Computed values

Task: estimate the r2SCAN+rVV10 with HSE06 band edges result for Se on S's site in Ge4Se3S [P-1] (in the growth that favours it most).
Answer: energy of formation for net charge 0 with the electron chemical potential at the VBM -0.02 eV

Q: What does r2SCAN+rVV10 give for Sr4BiPO [I4mm]?
A: The average Sr vibrational frequency ωav is 111 cm⁻¹, the average Bi vibrational frequency ωav is 71 cm⁻¹, the average P vibrational frequency ωav is 177 cm⁻¹ and the average O vibrational frequency ωav is 337 cm⁻¹.

Q: What does DFT-r2SCAN give for lead bromide hydroxide [Pnma]?
A: The shortest O–H distance is 0.97 angstrom, the shortest Pb–O distance is 2.39 angstrom and the shortest H–Br distance is 2.82 angstrom.

Q: What does optB88-vdW+U+SOC give for Cs2SrMnI2Br4 [I4/mmm]?
A: The net spin moment is 0.50 μB/atom.

Q: What does DFT-r2SCAN give for the CaZn11 (321) surface [I41/amd]?
A: The specific surface energy is 1.11 J m⁻².

Task: estimate the r2SCAN and r2SCAN+rVV10 result for BaAu2GeSe3S [P1] (remark: signs depend on the cell's orientation).
Answer: optical-phonon contribution to the Pockels tensor element r21 5.45 pm/V, optical-phonon contribution to the Pockels tensor element r31 -4.39 pm/V, optical-phonon contribution to the Pockels tensor element r62 1.20 pm/V, optical-phonon contribution to the Pockels tensor element r53 -0.52 pm/V, optical-phonon contribution to the Pockels tensor element r12 0.62 pm/V and optical-phonon contribution to the Pockels tensor element r61 0.19 pm/V

Q: What does DFT-r2SCAN give for MgAg2Ga [Fm-3m]?
A: The 11 component of the elastic stiffness tensor in Voigt notation is 93.3 GPa, the 12 component of the elastic stiffness tensor in Voigt notation is 79.6 GPa and the 44 component of the elastic stiffness tensor in Voigt notation is 54.2 GPa.

Task: estimate the DFT-r2SCAN result for Mg2HfO4 [C2/m].
Answer: average Mg vibrational frequency ωav 357 cm⁻¹, average Hf vibrational frequency ωav 154 cm⁻¹ and average O vibrational frequency ωav 452 cm⁻¹

Q: What does DFT-HSE06 give for C4H32N2O20P4Zn [P-1]?
A: The calculated minimum vertical gap between the valence and conduction bands is 7.20 eV and the calculated band-gap energy (incl. SOC) is 7.20 eV.

Q: What does r2SCAN+rVV10 with HSE06 band edges give for Se at the Br position in lead bromoiodide [Pnma] (in the growth that favours it most)?
A: The energy of formation for net charge +3 with the electron chemical potential at the VBM is -0.74 eV, the energy of formation for net charge +2 with the electron chemical potential at the VBM is 0.02 eV, the energy of formation for net charge +1 with the electron chemical potential at the VBM is 0.49 eV and the energy of formation for net charge -1 with the electron chemical potential at the VBM is 2.20 eV.

Task: estimate the DFT-r2SCAN result for LiSc2Ir [Fm-3m].
Answer: Re εr at 633 nm wavelength 5.1 and ε2 at 633 nm 13

Task: estimate the r2SCAN+rVV10 result for Rb2YAcS4 [P2/m].
Answer: yttrium electric field gradient (Vzz) 2.93 ×10²¹ V/m², yttrium electric field gradient (EFG) asymmetry parameter 0.17, actinium electric field gradient (Vzz) 18.1 ×10²¹ V/m² and actinium electric field gradient (EFG) asymmetry parameter 0.67

Task: estimate the DFT-HSE06 result for holes in DyCuSn [P63/mmc].
Answer: thermoelectric power (TEP) at 300 K with doping of 1e+18 per cubic centimetre -3 μV/K, thermoelectric power (TEP) at 300 K with doping of 1e+19 per cubic centimetre -3 μV/K, thermoelectric power (TEP) at 300 K with doping of 1e+20 per cubic centimetre -3 μV/K and thermoelectric power (TEP) at 300 K with doping of 1e+21 per cubic centimetre -5 μV/K

Task: estimate the DFT-r2SCAN result for ScPaS3 [Cmcm].
Answer: electron effective mass along the c axis 3.0 m0, a-axis electron effective mass 3.6 m0 and electron effective mass along the b axis 6.9 m0

Q: What does r2SCAN+rVV10 give for the ordered Mg0.25Cd0.75Te (010) surface [Amm2] (top layer Cd2Te2, then MgCdTe2, from the bulk band edges)?
A: The surface electron affinity (EA) is 4.17 eV.

Q: What does DFT-r2SCAN give for Y2Ni3AuGa4 [P-4m2]?
A: The Au local moment is 0.04 μ_B.

Q: What does r2SCAN+rVV10 give for Cs2LiTaSe4 [Fddd]?
A: The shortest Ta–Se distance is 2.40 angstrom, the shortest Li–Se distance is 2.53 angstrom and the shortest Cs–Se distance is 3.69 angstrom.

Task: estimate the r2SCAN+U result for CaCoSi2O6 [C2/c].
Answer: K/G 1.85, longitudinal elastic wave velocity (vl) 7.38 km s⁻¹, transverse sound velocity 4.13 km s⁻¹, average sound speed v_avg 4.60 km s⁻¹, TD 613 K and minimum lattice thermal conductivity κ_min 1.7 W/mK

Task: estimate the DFT-r2SCAN result for V4Rh3Pt2 [C2/m].
Answer: 44 component of the elastic stiffness tensor in Voigt notation 159 GPa, 55 component of the elastic stiffness tensor in Voigt notation 99.4 GPa, 66 component of the elastic stiffness tensor in Voigt notation 147 GPa, 15 component of the elastic stiffness tensor in Voigt notation 21.1 GPa, 25 component of the elastic stiffness tensor in Voigt notation -3.6 GPa and 35 component of the elastic stiffness tensor in Voigt notation -39.2 GPa

Q: What does DFT-r2SCAN give for Yb2Ti2O7 [Fd-3m]?
A: The volume per atom is 11.4 Å^3/atom.
In experiments on it, the volume is 11.68 Å³/atom (diffraction).

Q: What does GAM give for CuAuSn [R-3m] (on the lattice of CuInSn)?
A: The calculated band gap is 0.00 eV.

Task: estimate the r2SCAN+rVV10 result for ZnNiP2S6 [P2/m].
Answer: energy barrier for interlayer sliding 1.24 meV/Å²

Q: What does SevenNet-0 (machine-learned potential) give for Pt5Pd7 [Cm]?
A: The formation energy from the elements is -0.02 eV atom⁻¹.

Q: What does r2SCAN+rVV10 give for C26H40P2 [P-1]?
A: The 11 component of the elastic stiffness tensor in Voigt notation is 14.8 GPa, the 12 component of the elastic stiffness tensor in Voigt notation is 6.3 GPa, the 13 component of the elastic stiffness tensor in Voigt notation is 8.4 GPa, the 22 component of the elastic stiffness tensor in Voigt notation is 21.0 GPa, the 23 component of the elastic stiffness tensor in Voigt notation is 8.0 GPa and the 33 component of the elastic stiffness tensor in Voigt notation is 18.0 GPa.